crystal	symmetry	case	measured	functional	remark	result
monoclinic AgGaTe2O8	C2/m, monoclinic	-	-	MACE-MPA-0 (machine-learned potential)	-	minimum optical phonon frequency ω_min at the Γ point (imaginary modes negative) 39.11 cm-1
monoclinic LaPdAu11	C2/m, monoclinic	-	-	r2SCAN meta-GGA	-	lightness in the CIE L*a*b* color space 81; a* value 1; CIELAB b* 6; chroma (C*ab) 6
alpha-TiNBr	Pmmn	interstitial Br	-	r²SCAN+rVV10 with HSE06 band edges	-	0–0 transition energy for hole capture starting from charge state -1 0.89 eV; classical barrier ΔEb for non-radiative hole capture in the -1 charge state 0.00 eV
tetragonal Cs5AsP4S12	P42/m, tetragonal	-	volume 30.63 Å³/atom (293 K, diffraction)	r²SCAN+rVV10	-	average volume per atom 29.6 Å^3/atom
triclinic Nd2Cu(SO4)2(TeO3)2	P-1, triclinic	-	-	r2SCAN meta-GGA	-	elastic stiffness constant C24 -1.5 GPa; elastic stiffness constant C25 -7.3 GPa; elastic stiffness constant C26 0.3 GPa; elastic stiffness constant C34 1.5 GPa; elastic stiffness constant C35 -5.7 GPa; elastic stiffness constant C36 13.5 GPa
gamma-ZrH	-	-	-	r2SCAN meta-GGA	-	absorptive part ε2 of the interband dielectric function averaged from 800 to 2500 nm 23
monoclinic Pt2SnGeSe2	P21, monoclinic	ε_biax = -4.5% in the (001) plane	-	HSE06 hybrid DFT	-	distance from Pt to its farthest first-shell neighbor 2.668 Å; strain perpendicular to the (001) plane 3.063 %
ZrNbCoSi2	I-4m2	-	-	r2SCAN meta-GGA	-	average volume per atom 15.9 Å^3/atom
Na2HoTmSe4	P2/m	-	-	r²SCAN+rVV10	-	electron density-of-states effective mass 1.1 m0; Nc at room temperature 3.1e+19 per cm³; energy offset of the second conduction band from the first 0.01 eV; effective mass of holes 0.71 m0; hole density-of-states effective mass 1.4 m0; VB effective density of states at room temperature 4.3e+19 per cm³
Sr2Pd3Bi	R-3m	-	-	r2SCAN meta-GGA	-	R(450 nm) 51 %; R(550 nm) 59 %; R(633 nm) 59 %; R(650 nm) 58 %
orthorhombic Ca3SiO	Imma, orthorhombic	+2% biaxial strain in (001), no Poisson relaxation	-	PET-MAD-S 1.6 (machine-learned potential)	without LO-TO splitting	highest-frequency Γ mode without LO–TO splitting 379 cm-1
monoclinic C4H14CoN2O6P2	C2/c, monoclinic	-	-	r²SCAN+rVV10 shifted to the HSE06 gap	-	index of refraction at 589 nm approximately perpendicular to the bc-plane 1.54; index of refraction for b-polarized light (589 nm) 1.55; n(589 nm) at 6° from c 1.56